Simulation summary

Calculations on a tellurium vacancy (V_Te) in kawazulite (Bi2Te2Se) with r2SCAN+rVV10 with HSE06 band edges (remark: further charges may be stable) yield a ZPL position for hole capture by a center of charge 0 of 0.38 eV, a relaxation energy for hole capture in charge state 0 of 0.31 eV, an average phonon energy for hole capture in charge state 0 of 7 meV, a lower bound to the Huang-Rhys S factor for hole capture at a centre in charge state 0 of 45.5 and a classical NMP hole-capture barrier (initial charge state 0) of 0.00 eV.
With r2SCAN+SOC, we obtain for substitutional gallium on the aluminum site (Ga_Al) (site 1 of 5) in MgLa2Al7 (space group P-4m2) (1 in 28) a substitution energy E_sub of -0.16 eV.
Calculations on the hafnium self-interstitial (Hf_i) in HfS2 (space group P63/mmc) (in the growth that favours it most) with r2SCAN+rVV10 with HSE06 band edges (remark: further charges may be stable) yield a midgap formation energy of -2.96 eV.
With r2SCAN+rVV10 shifted to the HSE06 gap, we obtain for Cs2La2ZrSe6 (space group C2/m) a n(589 nm, E ⊥ ab) of 2.36, a refractive index along the a axis at 589 nm of 2.61 and a refractive index along the b axis at 589 nm of 2.63.
Calculations on Ag7NbS6 (space group Pc) with r2SCAN shifted to the HSE06 gap yield a static refractive index n(0) of 2.77, a high-frequency dielectric constant of 7.65, a refractive index at 589 nm of 3.19, a double refraction at long wavelengths of 0.039, a birefringence Δn at 589 nm of 0.055 and a direct optical absorption onset E_onset at 1 μm⁻¹ of 2.15 eV.
Calculations on Co at the Er position in KErO2 (space group No. 166) with r2SCAN with HSE06 band edges (remark: further charges may be stable; 4f levels left out) yield a (+3/+2) thermodynamic transition level above the valence band edge of 0.08 eV, a (+3/+2) thermodynamic transition level below the conduction band edge of 5.56 eV, a (+2/+1) thermodynamic transition level above the valence band edge of 0.80 eV, a (+2/+1) thermodynamic transition level below the conduction band edge of 4.83 eV, a (+1/0) thermodynamic transition level above the valence band edge of 1.33 eV and a (+1/0) thermodynamic transition level below the conduction band edge of 4.31 eV.
Calculations on C14H13BrO3 (space group P-1) with r2SCAN+SOC yield a spin splitting ΔE_VB of 0.00 meV, an α (VB spin splitting) of 0.00 eV Å, an energy separation of the spin-split conduction bands of 0.00 meV and a conduction-band spin-splitting coefficient α of 0.00 eV Å.
With r²SCAN, we obtain for the (100) surface of LiNdTi2O6 (space group Pmc21) (ending in half a plane of LiO over O) (remark: 4f levels left out) a filled surface-state level above E_v of 0.26 eV and a half the trace of the surface stress tensor (tensile positive) of 1.3 N/m.
Calculations on BiAuOSe (space group P21) with r²SCAN yield a distance to the convex hull of 78 meV atom⁻¹, an atomisation energy per atom of 3.38 eV atom⁻¹, a theoretical density of 9.20 g cm⁻³ and a formation enthalpy with spin-orbit coupling of -0.498 eV atom⁻¹.
Calculations on Y3BiSb2 (space group P-3m1) with r2SCAN+rVV10 yield a formation enthalpy of -1.32 eV atom⁻¹.
Calculations on PtGe2 (space group Fm-3m) with r²SCAN yield an average volume per atom of 18.1 Å3/atom. When PtGe2 (Pnnm) is measured, the volume is 17.39 Å³/atom (diffraction).
With SevenNet-0 (machine-learned potential), we obtain for Zr3HfN4 (space group Pmm2) an average volume per atom of 12.1 Å3/atom.
Calculations on the (11-20) face of Cr4AuGeC2 (space group P-6m2) (4.3 Å film) with PBEsol yield a work function of 4.44 eV.
Calculations on the (111) surface of Hf2Al (space group I4/mcm) with PBEsol yield a work function of 4.02 eV.
Calculations on Fm-3m ScSe(100) on P63/mmc Ti2AlN(0001) with r2SCAN+rVV10 yield a W_sep of 2.41 J m⁻², a d_min (film–substrate) of 2.52 Å and a contact potential difference Φ(film) − Φ(substrate) of -1.76 eV.
Calculations on ScOBr (space group Pmmn) with r2SCAN+rVV10 yield an upper limit of the phonon spectrum of 656 cm^-1, a frequency of the highest longitudinal optical (LO) mode at the Γ point of 640 cm^-1, a ⟨ω_ph⟩ of 276 cm^-1, a Debye temperature from the mean lattice vibrational frequency of 530 K, a largest gap in the phonon spectrum of 0 cm^-1 and a ZPVE of 51.4 meV atom⁻¹.
With r²SCAN, we obtain for the (110) face of Pt5Al (space group P4/mmm) (3.9 Å film) a mean distance to the closest neighbouring atom of 2.575 Å, a distance between the top and bottom atomic planes of the slab of 2.287 Å and a minimum interatomic distance of 2.512 Å.
Calculations on Zr5Ge3 (space group P63/mcm) with revPBE yield a cell parameter a of 8.132 Å and a c of 5.658 Å. In experiments on it, a = 8.049, c = 5.613 Å (hexagonal Mn5Si3-type, powder, XRD Rietveld refinement).
With r2SCAN+rVV10, we obtain for the (100) face of PtSnS4 (space group P2/m) a specific surface energy of 0.17 J m⁻².
With PBEsol, we obtain for RuCo2IrRh2Al6 (space group Pmm2) (Pmm2 order with 17% unlike pairs) an average volume per atom of 12.6 Å3/atom.
Calculations on Y6UO12 (space group R-3) with r²SCAN yield an average volume per atom of 14.1 Å3/atom.
With r2SCAN+rVV10, we obtain for KBaCuBr4 (space group P21/m) an average volume per atom of 31.0 Å3/atom.
With r²SCAN, we obtain for Y8GeP3Se4 (space group R-3m) a ħω_p (intraband, unscreened) of 4.21 eV, a lowest unscreened intraband plasma energy over electric-field directions of 3.79 eV, a lowest plasmon energy of 1.39 eV, a width of the transparent window on the high-energy side of the plasmon of 0.03 eV, a solar absorptivity of the opaque material of 61 % and a visible light transmittance of a 10 nm film of 59 %.
With LAK, we obtain for TbN (space group Fm-3m) a compression modulus of 164 GPa. As measured, it has a bulk modulus of 176 GPa (high-pressure X-ray powder diffraction to 43 GPa).